We ran HSE06@PBE on GaBAsSb (R3m) (+2.4% biaxial strain in the (0001) plane, other dimensions held) and found that its calculated direct band gap is 1.207 eV.
When the strontium scandium titanium oxide SrSc2TiO6 (R32) (on the lattice of BaSc2TiO6) is calculated with DFT (r2SCAN), the calculated direct band gap is 2.673 eV.
In the lab, unstrained AlP (zincblende, F-43m) shows a smallest direct gap of 3.63 eV (4 K, optical). When B3 aluminium phosphide (+3.6% shear strain between [110] and [001]) is calculated with hybrid DFT (HSE06), the calculated direct band gap is 3.961 eV.
In experiments on La2O3 (C-form, Ia-3), the optical gap is 5.6 eV (film, onset of strong absorption, UV absorption edge). We ran PBE0@PBE on hexagonal lanthana and found that its calculated direct band gap is 6.576 eV.
When zinc-blende SiGe (F-43m) is calculated with hybrid DFT (HSE06), the calculated direct band gap is 2.240 eV.
When sodium yttrium sulfide (NaYS2) (R-3m) (at 0.5 GPa) is calculated with hybrid DFT (HSE06), the calculated direct band gap is 4.120 eV.
Experimentally, BP (F-43m) has a smallest direct gap of 4.25 eV (film, photo- and electroreflectance). We ran HSE06@PBE on c-boron phosphide and found that its calculated direct band gap is 4.323 eV.
When ZnSiO3 (R-3c) is calculated with HSE06@PBE, the calculated direct band gap is 4.876 eV.
As measured, RbBr (NaCl structure, Fm-3m) at ambient pressure has a band gap of 7.2 eV. When NaCl-type rubidium bromide (at 4.5 GPa) is calculated with HSE06@PBE, the calculated direct band gap is 6.027 eV.
Measurements on bulk Al2O3 (α, R-3c) find a band gap of 8.7 eV (single crystal). When a (11-20) slab of aluminum oxide (Al2O3) (R-3) (9.6 Å film) is calculated with HSE06@PBE, the calculated direct band gap is 5.459 eV.
When ordered Sc0.5In0.5N (P4/nmm) is calculated with SCAN, the calculated direct band gap is 1.018 eV.
Experimentally, NaCl (Fm-3m) at ambient pressure has a band gap of 8.72 eV (from Wannier series limit, n=1 and 2 lines, optical exciton series). We ran HSE06@PBE on rock-salt NaCl (Fm-3m) (at 2 GPa) and found that its calculated direct band gap is 6.781 eV.